DFT results

crystal  symmetry  case  functional  remark  result  experiment
SrIn2O4  Pnma  at 600 K  DFT-r2SCAN  -  a-axis phonon thermal conductivity κ_ph 2.9 W/mK; lattice contribution to the b-axis thermal conductivity 5.0 W/mK; phonon thermal conductivity parallel to c 2.8 W/mK  -
AgBi3S5  C2/m  -  DFT-HSE06  -  theoretical energy band gap 1.07 eV  band gap 0.6 eV (polycrystal, 295 K, diffuse reflectance absorption edge)
C54 TiSi2  Fddd  -  DFT-r2SCAN  -  worst-axis ρ_0λ 13.8 ×10⁻¹⁶ Ω m²  -
cobalt platinum selenide (CoPtSe4)  #12  -  DFT (LDA)  doubtful: it includes the strain energy of another functional's geometry  energy relative to the P2/m ordering -0.770 meV/atom  -
Mn4Co3Ru  Pmmm  -  DFT-r2SCAN  -  shortest Mn–Co bond length 2.44 angstrom; shortest Mn–Ru bond length 2.50 angstrom  -
CuPF6  #225  -  DFT-r2SCAN  -  volume per atom 14.1 Å³/atom  -
Ba(SCN)Cl  #11  temperature: 300 K  DFT-r2SCAN  -  a-axis phonon thermal conductivity κ_ph 1.6 W/mK  -
Tl4TeSe4  #12  -  r2SCAN+rVV10  -  N_6s(E_F) of Tl in states/(eV·Tl atom) 0.003; N_6p(E_F) of Tl in states/(eV·Tl atom) 0.001; N_5s(E_F) of Te in states/(eV·Te atom) 0.001; N_5p(E_F) of Te in states/(eV·Te atom) 0.009; N_4p(E_F) of Se in states/(eV·Se atom) 0.008  -
ZnAlSbTe  #160  vacancy on the Te sublattice  r2SCAN+rVV10 with HSE06 band edges  further charges may be stable  ZPL position for hole capture by a center of charge -2 1.04 eV; relaxation energy for hole capture in charge state -2 0.21 eV; average phonon energy for hole capture in charge state -2 19 meV; S (Huang–Rhys, lower bound) for h⁺ capture at q = -2 10.9; classical NMP hole-capture barrier (initial charge state -2) 0.83 eV; PL peak position for radiative hole capture by the -2 charge state 0.83 eV  -
molybdenum iron boride (MoFeB2)  #38  -  r2SCAN + spin-orbit coupling  -  magnetocrystalline anisotropy K 0.59 MJ/m³; magnetocrystalline energy 0.14 meV per magnetic atom; anisotropy field B_a 2.0 T; magnetic hardness parameter 1.15; theoretical (BH)_max 110 kJ/m³; spin magnetization 0.74 T  -
nickel rhodium fluoride (NiRhF4)  #2  -  r2SCAN+U  -  electron effective mass for density of states calculations 4.0 m_0; effective conduction band density of states (300 K) 2e+20 per cm³; energy distance to the next-lowest conduction band with the same spin orientation 0.00 eV; m_h 34 m_0; m*_DOS,h 21 m_0; N_V (300 K) 2.4e+21 per cm³  -
MgNiSiO4 olivine  -  temperature: 600 K  r2SCAN+U  -  κ_lat 5.2 W/mK; phonon thermal conductivity of the isotopically pure crystal 5.2 W/mK; lattice thermal conductivity κ_L for 100 nm grains 4.2 W/mK; thermal diffusivity due to phonons 1.4 mm²/s; constant-volume heat capacity 3.61 MJ/(m³ K); mode-heat-capacity-weighted average anharmonic linewidth as a percentage of frequency 3.0  -
calcium copper gallium germanide (CaCuGa2Ge)  #107  -  DFT-PBEsol  -  bulk resistivity at room temperature 11.1 μΩ-cm  -
Co2Sn3 intermetallic  #194  -  DFT-r2SCAN  -  formation energy 0.09 eV/atom  -
lutetium niobium nitride (LuNbN2)  #194  -  DFT-HSE06  -  theoretical largest gap near E_F 0.673 eV; theoretical E_gap (HOMO-LUMO) 0.673 eV  -
hafnium zirconium niobium nitride (Hf3Zr3NbN8)  #166  -  DFT-r2SCAN  -  R(450 nm) 20 %; R(550 nm) 58 %; R(633 nm) 81 %; R(650 nm) 82 %  -
potassium barium arsenide (KBaAs)  #189  lattice fixed to that of KBaSb  MN12-SX  -  theoretical energy band gap 0.85 eV  -
scandium molybdenum oxide (Sc3MoO6)  #206  temperature: 300  Boltzmann equation in r2SCAN  -  average phonon linewidth-to-frequency ratio at 300 K from the Boltzmann transport equation with r2SCAN 0.92 %; off-diagonal share of the lattice thermal conductivity at 300 K from r2SCAN Boltzmann transport 6.40 %  -
scandium aluminum oxide (Sc3AlO)  #221  (111) plane strained biaxially by +1.5%  DFT-r2SCAN  -  theoretical energy band gap 0.00 eV  -
cerium nickel boride (Ce2Ni5B4)  #12  -  DFT-r2SCAN  -  B 2p orbital occupancy per atom 2.7; occupied B 2p band center relative to the Fermi level -4.42 eV  -
aluminum niobium oxide (AlNbO4)  #216  -  BEEF-vdW  without LO-TO splitting  top zone-centre optical mode 1011 cm⁻¹  -
rubidium potassium thallium bromide (Rb2KTlBr4)  #10  -  PET-OMat-S (machine-learned potential)  -  volume per atom 40.7 Å³/atom  -
gold gallium telluride (AuGaTe2)  #122  [110] axis strained uniaxially by +1.2%  DFT-r2SCAN  -  E(ε) − E(0) 0.815 meV/atom; uniaxial stress σ (positive in tension) 0.717 GPa  -
SnGe2Si  I-42d  -  DFT-r2SCAN  -  V_zz at the Sn nucleus 1.35 ×10²¹ V/m²; η_Q(Sn) 0.00; V_zz at the Ge nucleus -2.42 ×10²¹ V/m²; η_Q(Ge) 0.64; size of the Ge NMR quadrupolar coupling C_Q 11.5 MHz; maximum germanium nuclear quadrupole resonance (NQR) frequency 1.85 MHz  -
Rb4Hf4Ge3O16  #81  -  r2SCANh  -  volume per atom 21.3 Å³/atom  -
molybdenum silicide (Mo3Si4)  #139  -  DFT-r2SCAN  -  theoretical energy band gap 0.00 eV  -
palladium zinc arsenide (Pd8Zn3As2)  #65  -  DFT-r2SCAN  -  imaginary part of the dielectric constant due to interband transitions at 0.5 eV 94; imaginary part of the dielectric constant due to interband transitions at 0.75 eV 61; imaginary part of the dielectric constant due to interband transitions at 1 eV 48; imaginary part of the dielectric constant due to interband transitions at 1.25 eV 35; imaginary part of the dielectric constant due to interband transitions at 1.5 eV 26; imaginary part of the dielectric constant due to interband transitions at 2 eV 16  -
HfTiMoNi intermetallic  -  (110)-oriented film, ~9 Å thick, outermost Ni replaced by Co  DFT-PBEsol  -  WF 4.45 eV  -
cubic InAs(110) deposited on rhombohedral CaCN2(01-12)  -  -  r2SCAN+rVV10 with HSE06 band edges  -  VBM of the film relative to the substrate 1.28 eV; CBM of the film relative to the substrate -3.28 eV  -
Ti4In3 intermetallic  #191  -  DFT-r2SCAN  -  g(E_F) 0.45 per eV per atom  -
YPdAuSn intermetallic  #216  -  DFT-r2SCAN  -  bulk modulus K 108 GPa  -
TlAuI2Cl2  #15  -  r2SCAN+rVV10  -  Tl 6s orbital occupancy per atom 2.0; Tl 6s-band center vs. VBM (occupied states) -3.55 eV; Tl 6p orbital occupancy per atom 0.8; Au 5d orbital occupancy per atom 9.2; Au 5d-band center vs. VBM (occupied states) -4.18 eV; I 5p orbital occupancy per atom 5.1  -